monoclinic IrTeI (P21/m) was studied in r2SCAN+rVV10, where its volume equals 28.5 Å³/atom.
rhombohedral Ba2AuN (R-3m) was studied in r2SCAN, where its volume equals 28.2 Å³/atom.
Within PBEsol, Ti3AlC (Pm-3m) is found to have a volume of 14.2 Å³/atom.
When unstrained CaSi (Cmcm) is measured, the volume is 24.22 Å³/atom (diffraction). CrB-type CaSi (under biaxial strain of +0.8% in the (001) plane) was studied in optB86b-vdW, where its volume equals 23.6 Å³/atom.
Within r2SCAN, rhombohedral CuMgCl3 (R-3c) is found to have a volume of 20.3 Å³/atom.
tetragonal Cs2RbK3Sb2 (P-4m2) was studied in r2SCAN, where its volume equals 41.3 Å³/atom.
Within HSE06, tetragonal Ba2PdPtH6 (I4/mmm) is found to have a volume of 13.8 Å³/atom.
Experimentally, NbSbO4 (Pna21) has a volume of 13.47 Å³/atom (diffraction). Within r2SCAN, NbSbO4 (Pna21) is found to have a volume of 13.6 Å³/atom.
Within r2SCAN+rVV10, orthorhombic TlAlTi2O6 (Immm) is found to have a volume of 13.1 Å³/atom.
Within r2SCAN, tetragonal LaFeN2 (I-42d) is found to have a volume of 14.3 Å³/atom.
rocksalt YBi (Fm-3m) was studied in PBEsol, where its volume equals 30.3 Å³/atom.
rhombohedral GaBAs2 (R3m) (+3% [0001] uniaxial strain) was studied in PBEsol, where its volume equals 18.5 Å³/atom.
Experiment gives unstrained LiI (Fm-3m) a volume of 27.00 Å³/atom (diffraction). Within CHGNet 0.3.0+D3(BJ) (machine-learned potential), rocksalt LiI (under biaxial strain of +0.75% in the (001) plane) is found to have a volume of 25.1 Å³/atom.
Within r2SCAN, rhombohedral TaH2 (R3m) is found to have a volume of 7.7 Å³/atom.
In experiments on unstrained SnO2 (P42/mnm), the volume is 11.92 Å³/atom (diffraction). rutile SnO2 (P42/mnm) (+1.5% biaxial strain in the (001) plane) was studied in rigid-ion Morse (force field), where its volume equals 12.2 Å³/atom.
monoclinic LiCrV2O4 (P2/c) was studied in r2SCAN+U, where its volume equals 9.3 Å³/atom.